Simulation summary

compound; symmetry; observed; functional; computed direct band gap [eV]
wolframite-type scandium niobate; No. 13; band gap = 4.8 eV (monoclinic wolframite-type, powder, UV-vis diffuse reflectance); HSE06; 5.17